Simulation summary

NbC$_2$ (P6/mmm, no. 191) | DFT (PBE) | volume per atom: 18.4 Å³/atom
defect stannite CdIn$_2$Te$_4$ | r²SCAN+rVV10 | volume per atom: 35.1 Å³/atom; vs expt.: CdIn2Te4 (I-4): volume = 34.10 Å³/atom (diffraction)
Heusler Ru2MnGa (Fm-3m) | r2SCAN meta-GGA | theoretical density: 10.26 g/cm^3 | formation energy ΔE$_{cp}$ relative to the most competing phases: -73 meV/atom | cohesive energy (E$_{coh}$): 5.00 eV/atom | density of states at the Fermi energy: 0.43 per eV per atom
SrPbGeO$_4$ (P2$_1$2$_1$2$_1$, no. 19) | r2SCAN meta-GGA | theoretical E$_g$: 4.04 eV
fluorite-type NbH$_2$ | r2SCAN meta-GGA (remark: without LO-TO splitting) | highest Γ-point phonon frequency: 1292 cm⁻¹
CsAgS (Cmcm, no. 63) | r²SCAN+rVV10 | theoretical density: 4.71 g/cm^3 | formation energy ΔE$_{cp}$ relative to the most competing phases: -18 meV/atom | cohesive energy (E$_{coh}$): 3.15 eV/atom
BaCoS$_2$ (P2$_1$/m, no. 11) | r²SCAN+rVV10 | theoretical density: 4.77 g/cm^3 | formation energy ΔE$_{cp}$ relative to the most competing phases: 36 meV/atom | cohesive energy (E$_{coh}$): 4.78 eV/atom
LiScSe2 (C2/m) | r²SCAN+D4 | theoretical density: 4.32 g/cm^3 | formation energy ΔE$_{cp}$ relative to the most competing phases: 38 meV/atom